Computed values

Task: estimate the r2SCAN result for tetragonal SrTiO3 in I4/mcm (uniaxially strained by +2% along [100]).
Answer: lowest zone-center optical phonon frequency (negative if imaginary) -151.2 cm^-1, ⟨ε∞⟩ 5.662 and isotropically averaged refractive index n(λ → ∞) 2.380
Experimentally, unstrained SrTiO3 (cubic perovskite, Pm-3m) has an electronic permittivity of 5.1 (single crystal, ellipsometry). Experimentally, unstrained SrTiO3 (cubic, Pm-3m) has a refractive index of 2.41 (298 K).

Task: estimate the HISS result for CoB in Pnma (biaxially strained by -0.8% in the (001) plane).
Answer: lowest zone-center optical phonon frequency (negative if imaginary) 206.0 cm^-1

Q: What does PBEsol give for CdZn4Se5 in R3m?
A: The lowest zone-center optical phonon frequency (negative if imaginary) is 30.68 cm^-1, the mean κ_lat (T = 300 K) is 6.182 W m-1 K-1, the in-plane (⊥ c) lattice thermal conductivity at 300 K is 7.006 W m-1 K-1 and the lattice thermal conductivity (κxx + κyy + κzz)/3 at 300 K with one isotope per element is 6.354 W m-1 K-1.

Task: estimate the BEEF-vdW result for BaGa in R-3m.
Answer: lowest zone-center optical phonon frequency (negative if imaginary) 46.02 cm^-1